| compound | space group | system | method | result | observed |
|---|---|---|---|---|---|
| CaZn$_{2}$P$_{2}$ | No. 164 | - | PBEsol | lowest optical phonon frequency at Γ (imaginary shown as negative) 92.75 cm⁻¹; average κ$_{L}$ at 300 K 6.851 W/mK; lattice thermal conductivity perpendicular to the c axis at 300 K 7.837 W/mK; mean phonon thermal conductivity κ$_{ph}$ at 300 K, excluding phonon-isotope scattering 7.070 W/mK | thermal conductivity 3.3 W/(m K) (295 K, experimental lattice thermal conductivity) |
| Ge$_{4}$Sn$_{2}$S$_{4}$TeSe | No. 8 | -1.5% biaxial strain parallel to (001) | PBEsol | lowest optical phonon frequency at Γ (imaginary shown as negative) 24.78 cm⁻¹ | - |
| Zr$_{4}$RuCu | No. 65 | -0.5% biaxial strain parallel to (100) | PET-OMAD-S (machine-learned potential) | lowest optical phonon frequency at Γ (imaginary shown as negative) 86.62 cm⁻¹ | - |
| Ta$_{6}$NiAs$_{2}$ | No. 189 | - | SevenNet-l3i5 (machine-learned potential) | lowest optical phonon frequency at Γ (imaginary shown as negative) 60.05 cm⁻¹ | - |
| RbTe | No. 55 | - | PBEsol | lowest optical phonon frequency at Γ (imaginary shown as negative) 18.16 cm⁻¹ | - |
| β-Sn | - | under uniaxial strain of +0.5% in the [001] direction | PBEsol | lowest optical phonon frequency at Γ (imaginary shown as negative) 43.20 cm⁻¹ | - |
| CaSc2Se4 | I422 | on the lattice of CaAl2Se4 | r2SCAN | lowest optical phonon frequency at Γ (imaginary shown as negative) 52.90 cm⁻¹; mean clamped-ion dielectric constant 6.713; direction-averaged n(0) 2.591 | - |
| InAlAsSb | No. 160 | - | r2SCAN | lowest optical phonon frequency at Γ (imaginary shown as negative) 35.06 cm⁻¹ | - |
| PbCd$_{3}$S$_{4}$ | No. 8 | +2% biaxial strain parallel to (100) | r2SCAN | lowest optical phonon frequency at Γ (imaginary shown as negative) 31.82 cm⁻¹ | - |
| RbNaMgO$_{2}$ | No. 15 | - | HSE06 | lowest optical phonon frequency at Γ (imaginary shown as negative) 60.60 cm⁻¹ | - |
| Ga$_{2}$Ge$_{2}$O$_{7}$ | No. 12 | - | SevenNet-0 (machine-learned potential) | lowest optical phonon frequency at Γ (imaginary shown as negative) -58.62 cm⁻¹ | - |
| Sr$_{3}$Ga$_{4}$ | No. 71 | - | HSE06 | lowest optical phonon frequency at Γ (imaginary shown as negative) 59.23 cm⁻¹ | - |
| NaCl-type CdSe | - | (001) plane strained biaxially by +2%, remaining dimensions unchanged | HSE06 | lowest optical phonon frequency at Γ (imaginary shown as negative) 43.12 cm⁻¹ | - |
| N | P63/mmc | +4.5% uniaxial strain along [11-20], other dimensions held | BEEF-vdW | lowest optical phonon frequency at Γ (imaginary shown as negative) -48.86 cm⁻¹ | - |
| SnGeBi$_{2}$Se$_{5}$ | No. 160 | - | r2SCAN+rVV10 | lowest optical phonon frequency at Γ (imaginary shown as negative) 23.38 cm⁻¹ | - |
| HfNb$_{2}$TaC$_{4}$ | No. 47 | - | PET-MAD-S 1.6 (machine-learned potential) | lowest optical phonon frequency at Γ (imaginary shown as negative) 95.14 cm⁻¹ | - |